According to PBEsol, the neutral O vacancy (VO) (3-fold site) in orthorhombic lithium manganese phosphate [Cmcm, #63] (28-atom simulation cell) (remark: not the ground state) has a net μ_spin per cell of 20 μB and a maximum local spin moment of 4.288 μB.
According to r2SCAN, rhombohedral S1 Sc2 Se1 [R3m, #160] has an avg. Bader vol. (Sc) of 11.5 Å^3, an avg. Bader vol. (Se) of 28.3 Å^3 and an avg. Bader vol. (S) of 24.8 Å^3.
At the r2SCAN with HSE06 band edges level, Se-site F (FSe) in orthorhombic Ag1 Se2 Y1 [P2_12_12_1, #19] (4a site at x = 0.23, y = 0.99, z = 0.53, growth conditions giving the lowest defect formation energy) shows a midgap formation energy of 1.69 eV.
According to r2SCAN+rVV10, ZnSe(110) (F-43m)/InP(110) (F-43m) has a reversible work per unit area to separate the interface into two free surfaces of 1.36 J/m2, a d_min across the interface of 2.33 Å and a dipole at the interface of 0.11 eV.
At the r2SCAN level, Hf4NO [P-1] shows a unit-cell parameter a of 5.096 Å, a b of 6.385 Å and a unit cell dimension c of 6.471 Å.
According to r2SCAN+U, a substitutionally disordered alloy of La0.5Y0.5VO3 [P2_1/c, #14] has a mean abs. μ_spin in V spheres of 1.49 μB.
According to r2SCAN+U, triclinic F6 Fe1 Ti1 [P-1, #2] has an incompressibility of 16 GPa.
According to r2SCAN, cubic Ho1 Pt3 [Pm-3m, #221] has a volume of 17.0 Å^3/atom. As measured, it has a volume of 16.71 Å³/atom (diffraction).
At the DD-RSH-CAM level, tetragonal Hg1 N2 Si1 [I-42d, #122] shows a computed VBM–CBM gap of 1.87 eV.
According to HSE06, rhombohedral C1 Ga1 V2 [R-3m, #166] has a computed VBM–CBM gap of 0.00 eV.
According to r2SCAN+rVV10, rhombohedral Ce1 Pm3 Rb4 S8 [R-3m, #166] has an energy above the convex hull of 0.0 meV/atom, a ρ of 4.22 g cm⁻³ and a net moment μ_net not counting the promethium 4f electrons of 1 μB per formula unit.
At the r2SCAN level, monoclinic Cu2 Ni5 Pt2 [C2/m, #12] shows a magnetic polarization J of 0.46 T and a spin polarization at the Fermi level of -67 %.
At the HSE06 level, orthorhombic La2 O4 Sr1 [Cmcm, #63] shows a computed minimum direct band gap of 4.09 eV and a computed band gap with SOC of 4.05 eV.
At the HSE06 level, tetragonal N2 Nb1 O4 Sr2 Ta1 [P4cc, #103] (under an applied pressure of 2.5 GPa) shows a volume of 13.0 Å^3/atom.
According to r2SCAN+U, Ba2ZrMoO6 [I4/mmm] has a computed minimum direct band gap of 0.76 eV.
According to r2SCAN, orthorhombic Ca1 Mg1 Pd1 [Pnma, #62] has an electron-phonon coupling parameter λep of 0.18, a percentage of the electron-phonon coupling constant λ from the three lowest branches of 20 %, a superconducting Tc of 0.00 K, a superconducting Tc from anisotropic theory of 0.00 K, a Sommerfeld constant γ including the electron-phonon factor (1 + λ) of 3.4 mJ/(K² mol of formula units) and an electronic density of states N(EF) for both spin directions of 0.40 per eV per atom.
At the r2SCAN with HSE06 band edges level, Pd3B on 6H-SiC(0001) (remark: this method failed its lab check) shows an electron Schottky barrier of 1.06 eV and a hole Schottky barrier of 1.85 eV.
At the r2SCAN+rVV10 level, BaSrMgSbAs [Cmc21] (at 600 K) shows a wavenumber below which vibrational modes carry 50% of the heat current of 38 cm⁻¹ and a wavenumber below which vibrational modes carry 90% of the heat current of 93 cm⁻¹.
According to r2SCAN+U, triclinic O17 Si4 V6 [P1, #1] (temperature: 300) (remark: without scattering by spins) has a largest eigenvalue of κ_lat (r2SCAN+U, phonon BTE, T = 300 K) of 10.16 W/(m·K), a κl,avg (300 K, isotopically pure, BTE, r²SCAN+U) of 7.33 W/(m·K), a r2SCAN+U phonon thermal conductivity in the a direction at 300 K from Boltzmann transport theory of 10.09 W/(m·K), a b-axis lattice thermal conductivity κl at T = 300 K from Boltzmann transport theory at the r²SCAN+U level of 9.28 W/(m·K) and a κL along c at 300 K (r2SCAN+U, phonon BTE) of 3.22 W/(m·K).
At the r2SCAN+rVV10 shifted to the HSE06 gap level, tetragonal Ac1 Br1 O2 Pb1 [I4mm, #107] shows a RI at 589 nm (polarization ⊥ c) of 2.22 and an index of refraction for c-polarized light (589 nm) of 2.17.
According to r2SCAN, hexagonal Cu7 Ga1 Ni4 [P6_3, #173] has a volume of 11.2 Å^3/atom.
According to rSCAN, Y-site Sc (ScY) in thortveitite-type yttrium pyrosilicate (1 in every 6 substituted) (remark: doubtful: it includes the strain energy of another functional's geometry) has an energy of substitution of 0.44 eV.
According to r2SCAN, tetragonal As4 Ba2 Fe2 O1 Ti2 [I4/mmm, #139] has an electric field gradient Vzz at Ba of -4.45 ×10²¹ V/m², an asymmetry parameter η of the Ba EFG tensor of 0.39, a Ba quadrupolar coupling magnitude of 25.4 MHz, a highest nuclear quadrupole resonance frequency of barium of 13.0 MHz, an electric field gradient Vzz at Ti of 7.61 ×10²¹ V/m² and an asymmetry parameter η of the Ti EFG tensor of 0.16.
At the revPBE+D3 level, cubic Ge1 Li2 Zn1 [F-43m, #216] shows a formation energy per atom of -0.44 eV atom⁻¹.